Calculated properties

We ran DFT (r2SCAN) on MgNb₂O₄ (P6₃/mmc) (remark: without LO-TO splitting) and found that its highest zone-center phonon frequency is 776 cm-1.

When AsTeSe₂ (P1) is calculated with r2SCAN+rVV10 (remark: without LO-TO splitting), the highest zone-center phonon frequency is 270 cm-1.

When CuBTe₂ (I4̄2d) is calculated with HSE06+D3 (remark: without LO-TO splitting), the highest zone-center phonon frequency is 580 cm-1.

When HgZnSi₂P₄ (I4̄) is calculated with PET-MAD-S 1.6+D3(BJ) (machine-learned potential) (remark: without LO-TO splitting), the highest zone-center phonon frequency is 488 cm-1.

When CaIr(BO3)2 (R-3) is calculated with DFT (r2SCAN) (remark: without LO-TO splitting), the highest zone-center phonon frequency is 1201 cm-1.

When VPt3 (Pm-3m) (+3% uniaxial strain along [001], other dimensions held) is calculated with GAM (remark: without LO-TO splitting), the highest zone-center phonon frequency is 197 cm-1.

We ran DFT-PBEsol on Ni₂P (I4/mcm) (at 8 GPa) (remark: without LO-TO splitting) and found that its highest zone-center phonon frequency is 451 cm-1.

We ran r2SCAN+rVV10 on Rb₂MgTe₂ (Ibam) (remark: without LO-TO splitting) and found that its highest zone-center phonon frequency is 287 cm-1.

We ran DFT-PBEsol on ScCo₄Zn (F4̄3m) (+3% uniaxial strain along [111]) (remark: without LO-TO splitting) and found that its highest zone-center phonon frequency is 373 cm-1.

Measurements on KF (Fm-3m) find a highest zone-centre phonon of 185.8 cm⁻¹. We ran DFT-PBEsol on KF (Fm-3m) (remark: without LO-TO splitting) and found that its highest zone-center phonon frequency is 183 cm-1.

We ran PET-OMat-S (machine-learned potential) on BaMg₂AgAu (I4mm) (remark: without LO-TO splitting) and found that its highest zone-center phonon frequency is 218 cm-1.

When YZn₂Ge (Amm2) is calculated with DFT-PBEsol (remark: without LO-TO splitting), the highest zone-center phonon frequency is 224 cm-1.

When CsReF₈ (P4/nmm) is calculated with DFT (r2SCAN) (remark: without LO-TO splitting), the highest zone-center phonon frequency is 682 cm-1.

We ran DFT (r2SCAN) on CsZn2BO3Cl2 (R32) (-1.5% biaxial strain in the (0001) plane) (remark: without LO-TO splitting) and found that its highest zone-center phonon frequency is 1280 cm-1.

We ran DFT (r2SCAN) on K2NiF4-type Ca₂GeO₄ (remark: without LO-TO splitting) and found that its highest zone-center phonon frequency is 728 cm-1.

When Sc₃As₂S (P3̄m1) (+3.6% biaxial strain in the (0001) plane, other dimensions held) is calculated with DFT-PBEsol (remark: without LO-TO splitting), the highest zone-center phonon frequency is 264 cm-1.

When Ga₂TeS (P6₃mc) (+1.6% biaxial strain in the (0001) plane) is calculated with r2SCAN+D3(BJ) (remark: without LO-TO splitting), the highest zone-center phonon frequency is 303 cm-1.

When NiAgAl4 (P4/mmm) is calculated with hybrid DFT (HSE06) (remark: without LO-TO splitting), the highest zone-center phonon frequency is 335 cm-1.

When Sr₄HfTi₃O₁₂ (Cmmm) is calculated with DFT (r2SCAN) (remark: has imaginary modes; without LO-TO splitting), the highest zone-center phonon frequency is 845 cm-1.

We ran DFT-PBEsol on Ag₂Hg₂Sc₂TeS₅ (P1) (remark: without LO-TO splitting) and found that its highest zone-center phonon frequency is 357 cm-1.

When TiCu₂Si (F4̄3m) is calculated with DFT-PBEsol (remark: without LO-TO splitting), the highest zone-center phonon frequency is 318 cm-1.

When Pb4S2SeTe (R3m) is calculated with DFT-PBEsol (remark: without LO-TO splitting), the highest zone-center phonon frequency is 218 cm-1.

We ran EAM (force field) on W₂Mo (Cmmm) (remark: without LO-TO splitting) and found that its highest zone-center phonon frequency is 254 cm-1.

We ran PET-MAD-S 1.6 (machine-learned potential) on Ga4N2PSb (Amm2) (remark: without LO-TO splitting) and found that its highest zone-center phonon frequency is 494 cm-1.

When CsLi₂F₃ (I4/mmm) is calculated with DFT-PBEsol (remark: without LO-TO splitting), the highest zone-center phonon frequency is 427 cm-1.

When In3GaSe3S (Cm) (at 4 GPa) is calculated with r2SCAN+D3(BJ) (remark: without LO-TO splitting), the highest zone-center phonon frequency is 307 cm-1.

When GaAl₃N₄ (Cm) is calculated with DFT (r2SCAN) (remark: without LO-TO splitting), the highest zone-center phonon frequency is 732 cm-1.

When GdCuO₂ (P6₃/mmc) (at 4.5 GPa) is calculated with DFT-PBEsol (remark: without LO-TO splitting), the highest zone-center phonon frequency is 751 cm-1.

We ran DFT (r2SCAN) on KLi2F3 (Immm) (remark: without LO-TO splitting) and found that its highest zone-center phonon frequency is 490 cm-1.

When Si₄C₃Ge (Pmm2) (+2% biaxial strain in the (001) plane, other dimensions held) is calculated with PET-MAD-S 1.6 (machine-learned potential) (remark: without LO-TO splitting), the highest zone-center phonon frequency is 747 cm-1.

When Rh₂NiIn₄ (I4/mmm) is calculated with hybrid DFT (HSE06) (remark: without LO-TO splitting), the highest zone-center phonon frequency is 227 cm-1.

When LaGaO₃ (Pm3̄m) is calculated with DFT (r2SCAN) (remark: has imaginary modes; without LO-TO splitting), the highest zone-center phonon frequency is 655 cm-1.